Calculated properties

At the r2SCAN+U level, monoclinic Bi2CoMnO6 [C2/c, No. 15] shows a bulk elastic modulus of 131 GPa.
At the r2SCAN level, tetragonal Mn6Fe7 [I4/mmm, No. 139] shows a bulk elastic modulus of 111 GPa.
At the r2SCAN+U level, monoclinic Ni2GeF8 [C2/m, No. 12] shows a bulk elastic modulus of 89 GPa.
According to r2SCAN, monoclinic LaY2Ni4Al2 [C2/m, No. 12] has a bulk elastic modulus of 95 GPa.
According to r2SCAN+rVV10, orthorhombic NaLuSc2In2Se6 [Cmcm, No. 63] has a bulk elastic modulus of 46 GPa.
Measurements on LaAl3 (P63/mmc) find a bulk modulus of 63 GPa (high-pressure equation of state). At the r2SCAN level, Ni3Sn-type LaAl3 [P63/mmc, No. 194] shows a bulk elastic modulus of 65 GPa.
At the r2SCAN+rVV10 level, triclinic C4H7K3O12P2 [P-1, No. 2] shows a bulk elastic modulus of 21 GPa.
At the r2SCAN level, tetragonal LuZnSn2 [P4/nmm, No. 129] shows a bulk elastic modulus of 70 GPa.